First-principles data

Q: What does r²SCAN give for YGa<sub>3</sub>Al<sub>2</sub> in No. 15?
A: The main component V<sub>zz</sub> of the EFG tensor at Y is 1.45 ×10²¹ V/m², the asymmetry parameter of the electric field gradient at Y is 0.48, the main component V<sub>zz</sub> of the EFG tensor at Al is 0.95 ×10²¹ V/m², the asymmetry parameter of the electric field gradient at Al is 0.77, the Al NQCC (absolute value) is 3.35 MHz and the highest Al NQR frequency is 0.921 MHz.

Q: What does r2SCAN+rVV10 give for AcHICl in No. 160 (at 300 K)?
A: The median phonon group velocity (heat-carrying modes, κ<sub>max</sub> direction) is 1.7 km s⁻¹ and the median lifetime of the phonons responsible for heat conduction along the easiest heat-flow direction is 17 ps.

Task: estimate the r2SCAN+rVV10 result for La4P2SeCl in P2/m.
Answer: main component V<sub>zz</sub> of the EFG tensor at Se 2.28 ×10²¹ V/m², asymmetry parameter of the electric field gradient at Se 0.95, main component V<sub>zz</sub> of the EFG tensor at Cl 0.48 ×10²¹ V/m², asymmetry parameter of the electric field gradient at Cl 0.29, Cl NQCC (absolute value) 0.946 MHz and highest Cl NQR frequency 0.480 MHz

Task: estimate the HSE result for interstitial As in chalcopyrite ZnSiAs2 in I-42d.
Answer: (+/0) charge transition level above the VBM 0.90 eV, (+/0) charge transition level below the CBM 0.86 eV, (0/-) charge transition level above the VBM 1.11 eV and (0/-) charge transition level below the CBM 0.66 eV

Q: What does r2SCAN+rVV10 give for N<sub>2</sub>S<sub>3</sub>Cl<sub>2</sub> in No. 4?
A: The average volume per atom is 20.8 Å³ per atom.

Q: What does r²SCAN give for YVO<sub>4</sub> in No. 141 (at 3 GPa)?
A: The average volume per atom is 13.1 Å³ per atom.
When YVO4 (I41/amd) at ambient pressure is measured, the volume is 13.28 Å³/atom (diffraction).

Q: What does r²SCAN give for Fe5Ge2Te2 in P-3m1?
A: The average volume per atom is 17.7 Å³ per atom.

Task: estimate the r2SCAN+U shifted to the HSE06 gap result for Na<sub>5</sub>Fe<sub>3</sub>F<sub>14</sub> in No. 14.
Answer: long-wavelength refractive index 1.46, clamped-ion dielectric permittivity ε(∞) 2.13, real part of the complex refractive index at 589 nm 1.47, static electronic birefringence 0.013, birefringence at a wavelength of 589 nm 0.014 and Abbe no. 43

Q: What does r²SCAN give for Li<sub>5</sub>NCl<sub>2</sub> in No. 166 (at 300 K)?
A: The frequency at which the normalised accumulated lattice thermal conductivity reaches 50% is 100 1/cm and the frequency at which the normalised accumulated lattice thermal conductivity reaches 90% is 238 1/cm.

Task: estimate the r²SCAN result for face-centered cubic Pd.
Answer: elastic stiffness constant C<sub>33</sub> 235 GPa, elastic stiffness constant C<sub>44</sub> 76.5 GPa and elastic stiffness constant C<sub>66</sub> 76.5 GPa
Experimentally, it has a C44 of 71.7 GPa (single crystal, 300 K, adiabatic).

Task: estimate the r²SCAN result for Sc4AuGa3 in Pmm2.
Answer: logarithmic derivative of the magnetic moment with respect to volume -16.7 and hydrostatic bulk modulus 78.7 GPa

Q: What does r2SCAN+rVV10 give for Sb2Se3(100)/Rb2PtCl6(110)?
A: The W<sub>sep</sub> is 0.14 J/m2, the shortest distance across the interface is 3.10 Å and the interfacial dipole is -0.20 eV.